| Crystal | Space group | Case | Functional | Result | observed |
|---|---|---|---|---|---|
| fluorite-type LuH2 | Fm-3m | +2.25% biaxial strain in the (001) plane, other dimensions held | DFT (PBEsol) | minimum optical phonon frequency ω_min at the Γ point (imaginary modes negative) 936.9 cm^-1; phonon-limited basal-plane resistivity at 300 K 12.87 μΩ cm; phonon-limited electrical resistivity ρc at 300 K 13.20 μΩ cm; EPC constant λ 0.284; mean free path le of conduction electrons at 300 K 11.00 nm | unstrained LuH2 (cubic fluorite, Fm-3m): resistivity = 9.3 μΩ cm (295 K, four-probe resistivity) |
| HfTiGe2 | P4/mmm | - | PET-OMat-S (machine-learned potential) | minimum optical phonon frequency ω_min at the Γ point (imaginary modes negative) 79.34 cm^-1 | - |
| trigonal W2Mo | P-3m1, #164 | - | DFT (PBE) | minimum optical phonon frequency ω_min at the Γ point (imaginary modes negative) 156.0 cm^-1 | - |
| CaC2-type lanthanum dicarbide | - | pressure: 12 GPa | r2SCAN meta-GGA | minimum optical phonon frequency ω_min at the Γ point (imaginary modes negative) 334.8 cm^-1 | - |